According to DFT-PBE, HfZrO4 [P-4m2] (at 3 GPa) has a calculated band gap of 4.3 eV.

At the DFT (r2SCAN) level, KPd2Cd2 [#139] shows a calculated band gap of 0.0 eV.

At the hybrid DFT (HSE06) level, Bi2CoIrSe2 [#4] shows a calculated band gap of 0.9 eV.

At the hybrid DFT (HSE06) level, LiCdBO3 [P-6] shows a calculated band gap of 3.9 eV.

According to hybrid DFT (HSE06), Li6Si2O7 [#113] has a calculated band gap of 6.7 eV.

At the HSE06+D3 level, LiCaN [#62] shows a calculated band gap of 2.6 eV.

According to HSE06@PBE, Ga2SiO5 [#58] ((010) plane strained biaxially by +0.5%) has a calculated band gap of 4.9 eV.

According to hybrid DFT (HSE06), ZnAu2O4 [P21/c] has a calculated band gap of 2.5 eV.

According to DFT (LDA), RbVB2O6 [#9] has a calculated band gap of 2.5 eV.

According to GW (G0W0@r²SCAN), B1 BaSe (start: r²SCAN) has a calculated band gap of 3.6 eV. When BaSe (Fm-3m) is measured, the band gap is 3.58 eV.

According to DFT (r2SCAN), CaEu2H5Br [#160] has a calculated band gap of 0.0 eV.

According to HSE06 with spin-orbit coupling, La2CdS4 [#122] has a calculated band gap of 2.7 eV. Measurements on La2CdS4 (alloy, I-43d) find a band gap of 2.6 eV (300 K, optical).

According to GW (G0W0@r²SCAN), Li5GaO4 [Pmmn] (start: r²SCAN) has a calculated band gap of 7.1 eV.

At the hybrid DFT (HSE06) level, Ga2AlInAs2Bi2 [#6] (remark: doubtful: the step to a band edge, which was taken from another method's bands, may not hold here) shows a calculated band gap of 0.0 eV.

At the DFT (LDA) level, ordered InAs0.25P0.75 [#215] shows a calculated band gap of 0.3 eV.

According to DFT-PBEsol, K2PdBr4 [#123] (uniaxial strain ∥ [001]: +2%) has a calculated band gap of 1.2 eV. As measured, unstrained K2PdBr4 (P4/mmm) has an optical gap of 1.82 eV (single crystal, 8 K, optical absorption).

At the hybrid DFT (HSE06) level, Cs2PbF6 [#164] shows a calculated band gap of 5.8 eV.

According to r²SCAN+rVV10, LiAcSb2Se [#11] has a calculated band gap of 0.0 eV.

At the DFT-PBEsol level, CaPd2As2 [#139] (in the SrPd2As2 lattice) shows a calculated band gap of 0.0 eV. In experiments on unstrained CaPd2As2 (I4/mmm), the band gap is 0 eV (a metal, no gap).

At the PBE0 level, a free-standing 2D crystal of NiO8ICl [#146] (1L) shows a calculated band gap of 4.6 eV.

According to DD-r²SCANH with spin-orbit coupling, Tl4TeO5 [#2] has a calculated band gap of 2.6 eV.

At the GW (G0W0@PBE) level, ordered Si0.5Ge0.5 [#187] ((10-10) plane strained biaxially by -1.2%) shows a calculated band gap of 0.7 eV. Measurements on Si0.5Ge0.5 (alloy, amorphous) find an optical gap of 1.43 eV (film, hydrogenated a-Si,Ge:H, about 50 at.% Ge, magnetron sputtered, Tauc plot).

At the r²SCAN+rVV10 level, AgFe2GaTe4 [#121] shows a calculated band gap of 0.2 eV.

At the hybrid DFT (HSE06) level, NaBeN [#194] shows a calculated band gap of 2.3 eV.